crystal	symmetry	system	functional	result	experimental value
tetragonal B3InP4	P-4m2, No. 115	-	DFT (PBEsol)	lowest optical phonon at the zone centre (negative if imaginary) 67.72 cm⁻¹; mean linear thermal expansion coefficient at 300 K 2.591 10⁻⁶/K; mean Grüneisen parameter at 300 K 0.490; heat capacity at constant pressure at 300 K 141.92 J/(mol K); entropy at 298.15 K 131.84 J/(mol K)	-
wurtzite InSb	-	Cmc21 symmetry before relaxation	DFT (PBEsol)	lowest optical phonon at the zone centre (negative if imaginary) 28.50 cm⁻¹; mean linear thermal expansion coefficient at 300 K 4.773 10⁻⁶/K; thermal expansion coefficient across the c axis at 300 K 4.359 10⁻⁶/K; thermal expansion coefficient along the c axis at 300 K 5.600 10⁻⁶/K; mean Grüneisen parameter at 300 K 0.525; heat capacity at constant pressure at 300 K 48.48 J/(mol K)	InSb (F-43m): linear thermal expansion coefficient = 4.9 10⁻⁶/K (293 to 333 K), linear thermal expansion coefficient = 5.37 10⁻⁶/K (295 K), Grüneisen parameter = 0.56 (high-temperature value, thermal expansion), heat capacity = 11.82 cal/(mol K) (298 K); InSb (zincblende, F-43m): linear thermal expansion coefficient = 4.9 10⁻⁶/K (300 K)
half-Heusler AuMgSn	F-43m, No. 216	-	PET-OMAD-S (machine-learned potential)	lowest optical phonon at the zone centre (negative if imaginary) 132.2 cm⁻¹; mean linear thermal expansion coefficient at 300 K 17.45 10⁻⁶/K; mean Grüneisen parameter at 300 K 2.086; heat capacity at constant pressure at 300 K 74.10 J/(mol K); entropy at 298.15 K 117.03 J/(mol K)	-
tetragonal CNTaTi	P4/mmm, No. 123	-	PET-OMAD-S (machine-learned potential)	lowest optical phonon at the zone centre (negative if imaginary) 198.7 cm⁻¹; mean linear thermal expansion coefficient at 300 K 4.110 10⁻⁶/K; thermal expansion coefficient across the c axis at 300 K 4.422 10⁻⁶/K; thermal expansion coefficient along the c axis at 300 K 3.487 10⁻⁶/K; mean Grüneisen parameter at 300 K 1.187; heat capacity at constant pressure at 300 K 74.24 J/(mol K)	-
sulvanite Cu3NbSe4	-	-	DFT (PBEsol)	lowest optical phonon at the zone centre (negative if imaginary) 73.01 cm⁻¹; mean linear thermal expansion coefficient at 300 K 11.75 10⁻⁶/K; mean Grüneisen parameter at 300 K 0.791; heat capacity at constant pressure at 300 K 189.44 J/(mol K); entropy at 298.15 K 280.80 J/(mol K)	-
InN	-	external pressure of 6 GPa	DFT (PBEsol)	lowest optical phonon at the zone centre (negative if imaginary) 79.75 cm⁻¹; mean linear thermal expansion coefficient at 300 K 2.498 10⁻⁶/K; thermal expansion coefficient across the c axis at 300 K 2.571 10⁻⁶/K; thermal expansion coefficient along the c axis at 300 K 2.352 10⁻⁶/K; mean Grüneisen parameter at 300 K 0.568; heat capacity at constant pressure at 300 K 38.36 J/(mol K)	InN (P63mc) at ambient pressure: linear thermal expansion coefficient = 3.83 10⁻⁶/K (in the basal plane, 300 K, handbook value), linear thermal expansion coefficient = 2.9 10⁻⁶/K (along c); InN (wurtzite, P63mc) at ambient pressure: linear thermal expansion coefficient = 3.8 10⁻⁶/K (298 K), heat capacity = 41.2 J/(mol K) (300 K)
tetragonal Al2AsGaSb2	I-4m2, No. 119	-	PET-OMAD-S (machine-learned potential)	lowest optical phonon at the zone centre (negative if imaginary) 56.42 cm⁻¹; mean linear thermal expansion coefficient at 300 K 4.913 10⁻⁶/K; mean Grüneisen parameter at 300 K 0.563; heat capacity at constant pressure at 300 K 138.24 J/(mol K); entropy at 298.15 K 201.54 J/(mol K)	-
nickeline (NiAs)	P63/mmc	-	DFT (PBEsol)	lowest optical phonon at the zone centre (negative if imaginary) 116.0 cm⁻¹; mean linear thermal expansion coefficient at 300 K 12.12 10⁻⁶/K; thermal expansion coefficient across the c axis at 300 K 10.77 10⁻⁶/K; thermal expansion coefficient along the c axis at 300 K 14.83 10⁻⁶/K; mean Grüneisen parameter at 300 K 1.970; heat capacity at constant pressure at 300 K 48.74 J/(mol K)	-
trigonal Ga2NP	P3m1, No. 156	-	DFT (PBEsol)	lowest optical phonon at the zone centre (negative if imaginary) 89.99 cm⁻¹; mean linear thermal expansion coefficient at 300 K 6.253 10⁻⁶/K; thermal expansion coefficient across the c axis at 300 K 7.642 10⁻⁶/K; thermal expansion coefficient along the c axis at 300 K 3.474 10⁻⁶/K; mean Grüneisen parameter at 300 K 0.939; heat capacity at constant pressure at 300 K 83.16 J/(mol K)	-
L12 ZrAl3	Pm-3m	-	DFT (PBEsol)	lowest optical phonon at the zone centre (negative if imaginary) 214.6 cm⁻¹; mean linear thermal expansion coefficient at 300 K 11.28 10⁻⁶/K; mean Grüneisen parameter at 300 K 1.656; heat capacity at constant pressure at 300 K 92.16 J/(mol K); entropy at 298.15 K 100.16 J/(mol K)	ZrAl3 (tetragonal, I4/mmm): linear thermal expansion coefficient = 12.1 10⁻⁶/K
cubic CdLiMgPd	F-43m, No. 216	-	PET-OMAD-S (machine-learned potential)	lowest optical phonon at the zone centre (negative if imaginary) 134.6 cm⁻¹; mean linear thermal expansion coefficient at 300 K 19.09 10⁻⁶/K; mean Grüneisen parameter at 300 K 1.772; heat capacity at constant pressure at 300 K 94.92 J/(mol K); entropy at 298.15 K 133.72 J/(mol K)	-
orthorhombic SiSr	Cmcm, No. 63	-	DFT (PBEsol)	lowest optical phonon at the zone centre (negative if imaginary) 110.0 cm⁻¹; mean linear thermal expansion coefficient at 300 K 13.33 10⁻⁶/K; mean Grüneisen parameter at 300 K 1.284; heat capacity at constant pressure at 300 K 48.06 J/(mol K); entropy at 298.15 K 67.88 J/(mol K)	-